SnPb3S2SeTe (#107)
functional: PET-MAD-S 1.6 (machine-learned potential)
lowest ω_opt(Γ) (< 0 if imaginary): -134.1 1/cm

C18H3BF12 (#41)
functional: r2SCAN+rVV10
mean atoms-in-molecules (AIM) basin volume for C: 9.5 Å3
mean atoms-in-molecules (AIM) basin volume for H: 5.7 Å3
mean atoms-in-molecules (AIM) basin volume for B: 3.0 Å3
mean atoms-in-molecules (AIM) basin volume for F: 15.4 Å3

CsLa(SeO3)2 (C2/c)
functional: r2SCAN shifted to the HSE06 gap
direct absorption edge (α = 1 μm⁻¹): 5.60 eV
calculated onset energy in excess of the band gap E_g: 0.11 eV
direct absorption edge (α = 10 μm⁻¹): 5.67 eV
direct contribution to the absorption coefficient at 589 nm: 0.00 per μm
ideal solar conversion efficiency of a 0.5 micron thick PV cell without phonon-assisted absorption: 0.0 %

BaNiSbH2 (#194)
functional: DFT (r2SCAN)
average interband dielectric loss factor ε″ over the 800–2500 nm band: 14

intermetallic SrAg6Al2 (#123)
functional: DFT (r2SCAN)
unscreened Drude plasma frequency ħω_p: 5.53 eV
smallest principal Drude plasma energy ħω_p: 4.99 eV
energy of the lowest-lying plasmon: 7.99 eV
Q_LSP (−ε′/ε″) at 633 nm: 1.5
fraction of incident sunlight absorbed by an opaque specimen: 23 %
VLT (10 nm film): 37 %

ordered CdTe0.75Se0.25 (#160), selenium on the cadmium site (Se_Cd), at (0, 0, 0.74), Wyckoff 3a
functional: hybrid DFT (HSE06)
remark: further charges may be stable
(+/0) thermodynamic transition level above the valence band edge: 0.13 eV
(+/0) thermodynamic transition level below the conduction band edge: 1.06 eV

Ta(110)/Ba3In2O6(001)
functional: r2SCAN+rVV10
remark: this method failed a lab check: work of separation
ideal work of separation: 1.82 J m-2

Cu2InGaTe4 (copper indium gallium telluride) (#82), temperature: 600, bands: hse06, carriers: holes, doping: 19
functional: phonons at Γ and the response to a field (r2SCAN+rVV10)
low-frequency dielectric constant used as input to AMSET: 13.6
effective polar-optical-phonon (POP) energy: 21 meV

BaAg2ZnPb (Imm2)
functional: DFT (r2SCAN)
density ρ: 8.057 g/cm^3
mean nearest-neighbour (NN) spacing: 2.869 Å
lattice parameter a: 4.694 Å
unit-cell edge length b: 4.766 Å
unit-cell parameter c: 11.53 Å
mean Pb-site bond distance (CN = 4): 2.843 Å

orthorhombic strontium bismuth tantalate (#36)
functional: DFT (r2SCAN)
density ρ: 8.66 g/cm^3
decomposition energy (negative if stable): -19 meV per atom
energy of cohesion: 6.02 eV atom⁻¹
observed: density = 8.785 g/cm³ (orthorhombic layered perovskite, theoretical density from lattice constants)

intermetallic Ag8CuSn3 (#156), at p = 0.5 GPa
functional: rVV10
calculated VBM–CBM gap: 0.0 eV

Ca2CuIrO6 (calcium copper iridium oxide) (#12)
functional: r2SCAN+U
formation energy per atom: -1.9 eV atom⁻¹

K2TeF7 (#15)
functional: DFT (r2SCAN)
mean atomic volume: 16 Å³/atom

Rb2Se2 (rubidium selenide) (#189), oxygen on the selenium site (O_Se), 2e Wyckoff site, (x, y, z) = (0, 0, 0.3)
functional: r2SCAN+rVV10 with HSE06 band edges
ZPL (e⁻ capture at q = +1): 1.27 eV
Franck–Condon shift for electron capture at charge +1: 0.69 eV
PL peak position for radiative electron capture by the +1 charge state: 0.58 eV
free-to-bound emission linewidth at 300 K (electron capture in charge state +1): 0.48 eV

intermetallic BaMgCu2 (#194)
functional: DFT (r2SCAN)
barium electric field gradient (V_zz): -8.97 ×10²¹ V/m²
asymmetry parameter of the electric field gradient at Ba: 0.00
size of the Ba NMR quadrupolar coupling C_Q: 51.2 MHz
frequency of the uppermost Ba NQR line: 25.6 MHz
magnesium electric field gradient (V_zz): 2.85 ×10²¹ V/m²
asymmetry parameter of the electric field gradient at Mg: 0.00

intermetallic Mg6AuGa2 (#189)
functional: DFT (r2SCAN)
number of electrons in occupied 5d states per Au atom: 9.8
band center ε_5d − E_F of occupied Au states: -5.42 eV
number of electrons in occupied 4s states per Ga atom: 1.7
band center ε_4s − E_F of occupied Ga states: -6.17 eV
number of electrons in occupied 4p states per Ga atom: 3.4
band center ε_4p − E_F of occupied Ga states: -2.50 eV

Y2FeC (yttrium iron carbide) (#71), biaxially strained by -0.5% in the (001) plane
functional: PBEsol+DMFT
largest paramagnetic-state d-shell local moment at long times: 0.664 Bohr magnetons
largest instantaneous d-electron local moment: 1.866 Bohr magnetons
effective mass enhancement: 1.603

SbS2 (#12)
functional: r2SCAN+rVV10
magnetization M: 0.0 μ_B/atom

Zr2TiInC (zirconium titanium indium carbide) (#123)
functional: DFT (r2SCAN)
imaginary part of the interband dielectric function at 0.5 eV: 28
imaginary part of the interband dielectric function at 0.75 eV: 20
imaginary part of the interband dielectric function at 1 eV: 15
imaginary part of the interband dielectric function at 1.25 eV: 15
imaginary part of the interband dielectric function at 1.5 eV: 15
imaginary part of the interband dielectric function at 2 eV: 19

ZnBe2Se3 (zinc beryllium selenide) (#9)
functional: a hybrid's calculation of manganese's light (HSE06 ΔSCF on r2SCAN+U's structure, scaled to measurement)
Mn²⁺ emission energy: 2.053 eV

intermetallic SrIn (#63)
functional: DFT (r2SCAN)
mean Bader charge on strontium atoms: 1.31 e
mean Bader charge on indium atoms: -1.31 e

BaGd2Si3O10 (#11)
functional: DFT (r2SCAN)
minimum silicon–oxygen bond distance d_min: 1.61 Å
minimum gadolinium–oxygen bond distance d_min: 2.24 Å
minimum barium–oxygen bond distance d_min: 2.69 Å

Ag2GeSe2S (#36), neutral vacancy on the silver sublattice (V_Ag), in the silver-rich limit
functional: r2SCAN+rVV10
defect formation enthalpy ΔH_f: 0.5 eV

C12H8BrCuN2 (#2)
functional: r2SCAN+rVV10
Pugh's ductility index (B/G): 1.98
longitudinal wave speed c_L: 2.91 km s⁻¹
v_t: 1.60 km s⁻¹
Debye-averaged speed of sound: 1.78 km s⁻¹
θ_D: 235 K
lower limit of lattice thermal conductivity: 0.67 W/m·K